Calculated properties

Formula	Space group	Case	Functional	Result	observed
hexagonal TiB2	-	point defect Sc_Ti, sublattice concentration 1/8	optB86b-vdW	density of states within about 0.4 eV of the Fermi level 0.133 states/eV per atom	-
Sc3PbSe4	Pm-3m, cubic	-	vdW-DF-cx	density of states within about 0.4 eV of the Fermi level 0.621 states/eV per atom	-
ZrTa2C3	P-3m1, trigonal	point defect Ti_Ta, sublattice concentration 1/8	rSCAN	density of states within about 0.4 eV of the Fermi level 0.261 states/eV per atom	-
α-Ti	-	-	DFT-r2SCAN	density of states within about 0.4 eV of the Fermi level 1.066 states/eV per atom; Drude plasma energy (mean over directions) 3.911 eV; Drude plasma energy (in the basal plane) 3.853 eV; Drude plasma energy (along c) 4.023 eV; resistivity times mean free path, ρλ (mean over directions) 12.04 10⁻¹⁶ Ω m²; resistivity times mean free path, ρλ (in the basal plane) 12.99 10⁻¹⁶ Ω m²	plasma energy = 2.52 eV (Drude fit by eye to infrared optical constants)